Calculated properties

According to Stillinger-Weber (force field), wurtzite ZnTe [P63mc] has an average volume per atom of 28.4 Å³/atom. In the lab, it shows a volume of 27.59 Å³/atom (diffraction).
At the DFT (PBEsol) level, ordered Zn0.75Hg0.25Te [P-43m] shows a shear sound speed (polycrystalline) of 1.788 km s⁻¹ and a θ_D from the mean sound velocity of 192.8 K.
According to r2SCAN+rVV10, the calcium iodide CaI2 [Pnnm] has an E_f of -1.81 eV atom⁻¹. In experiments on CaI2 (CdI2 type, P-3m1), the formation enthalpy is -127.8 kcal/mol (298 K).
At the DFT (r2SCAN) level, the thallium gold hafnium telluride TlAuHfTe3 [P21/m] shows an electronic contribution to the dielectric constant of 12.90, a frequency of the lowest-lying optical mode of 14 1/cm, a maximum phonon frequency ω_max at Γ (with NAC) of 180 1/cm, a largest principal refractive index of 3.89 and a ⟨Z*⟩(Tl) of 2.56 e.
At the RPBE level, α-MoO3 [Pnma] (compare: structure) shows a RPBE equilibrium volume of 16.78 Å³/atom and an E_form (GGA-RPBE) of -1.809 eV atom⁻¹. Experiment gives it a volume of 12.69 Å³/atom (diffraction) and a formation enthalpy of -745.3 kJ/mol (298 K, Kubaschewski thermochemical tables).
According to DD-r2SCANH with spin-orbit coupling, TiLaBO5 [P31] has an excess of the smallest direct bandgap over the fundamental bandgap at the DD-r2SCANH level of 0.02 eV.
According to r2SCAN+rVV10, TaTe2Br6 [P-1] has a computed band gap of 1.02 eV.
According to DFT (PBEsol), zinc-blende BP (-1% uniaxial strain along [111]) has a min. optical phonon freq. at Γ (imag. as negative) of 815.0 1/cm, a κ_l,avg (300 K) of 526.1 W m⁻¹ K⁻¹, a κ_L perpendicular to c at room temperature of 514.8 W m⁻¹ K⁻¹, a lattice thermal conductivity κ_L along c at room temperature of 548.7 W m⁻¹ K⁻¹ and a κ_l,avg (300 K, no isotope scattering) of 592.1 W m⁻¹ K⁻¹. Measurements on unstrained BP (F-43m) find a thermal conductivity of 350 W/(m K) (300 K).
At the PBEsol, Reuss's bound at 300 K level, La2Pt3Ge5 [Ibam] shows a B_R (300 K, PBEsol) of 117.2 GPa.
According to DFT (r2SCAN), the Mg-Pd compound Mg3Pd [P63/mmc] has an average volume per atom of 19.4 Å³/atom. As measured, Mg3Pd (P63cm) has a volume of 19.39 Å³/atom (293 K, diffraction).
At the DFT (PBE) level, Sc2BiAlO6 [R3] shows an average volume per atom of 11.9 Å³/atom.
At the SevenNet-l3i5 (machine-learned potential) level, ordered ZrTa1.5Nb0.5N3 [P-6m2] shows a min. optical phonon freq. at Γ (imag. as negative) of 64.29 1/cm.
According to DFT (PBE), the lead tin titanium oxide Pb2SnTiO6 [Imm2] has an E_f of -1.82 eV atom⁻¹.
According to WC, rock-salt BaS (at 2 GPa) has a computed E_g (direct) of 2.035 eV. Experimentally, BaS (NaCl type, Fm-3m) at ambient pressure has a smallest direct gap of 3.94 eV (single crystal, 2 K, direct gap at X point).
At the DFT (PBEsol) level, ordered Ga0.5Al0.5P [R3m] shows an average volume per atom of 20.3 Å³/atom.
According to r2SCAN, of the electrons alone, at long wavelengths, SrCaNF [R3m] has a refractive index n of 2.037 and a linear birefringence of 0.188.
At the DFT (PBEsol) level, MgZnO2 [P3m1] (+1.5% uniaxial strain along [0001]) shows a static dielectric constant ε_0 of 7.6.
According to hybrid DFT (HSE06), the barium silver lead selenide BaAg2PbSe4 [I222] has a computed band gap of 0.17 eV.
At the DFT (r2SCAN) level, BiBO3 [R-3c] shows a volumetric mass density of 6.82 g/cm³, a decomposition energy ΔE_d (compound minus competing phases) of 17 meV per atom and a cohesive energy of 5.37 eV atom⁻¹.
According to DFT (r2SCAN), ordered BaSb0.5As0.5 [P31m] has a net magnetization of 0.00 μB/atom.
According to DFT (r2SCAN), Y2Fe6Be11 [R-3m] (no spin) has a rigidity modulus of 86 GPa and a modulus of elasticity in tension of 214 GPa.
According to DFT (PBEsol), ordered AlSb0.5As0.5 [P-4m2] has a Voigt–Reuss–Hill shear modulus of 33.14 GPa, an aggregate Young's modulus Y (VRH) of 84.32 GPa, a highest phonon frequency at q = 0 for the cell used in the calculation of 365.7 1/cm, a formation energy referenced to the F-43m phases of AlAs and AlSb of 33.30 meV per atom, a ν_H of 0.272 and a speed of sound (longitudinal, polycrystalline) of 5.142 km s⁻¹.
According to hybrid DFT (HSE06), the calcium gallium selenide CaGa2Se4 [I-4] has a computed band gap of 3.24 eV.
According to r2SCAN+rVV10, the barium copper sulfide BaCu2S2 [I4/mmm] has a largest principal effective mass of holes of 3.52 m0, a VB1–VB2 splitting at the VBM of 0.00 eV, a smallest splitting between the lowest and next conduction bands near the conduction band minimum of 1.31 eV, a smallest energy separation to the next band among states near the valence band maximum of 0.00 eV, a magnitude of the exchange splitting of the conduction band edge of 0.00 eV and an abs(E_v↑ − E_v↓) of 0.00 eV.